Measured properties

| composition | cell volume V [Å³], experimental |
|---|---|
| CaBi2 (orthorhombic ZrSi2 type, Cmcm, Z = 4, 300 K, powder XRD) | 369.9 |
| CsFeH4Cl3O2 (Pcca, Z = 4, diffraction) | 737.6 |
| TbMnO3 (Pnma, Z = 4, diffraction) | 228.7 |
| Cu3Al (β1, Fm-3m, Z = 4, unstable phase, about 300 C) | 199.2 |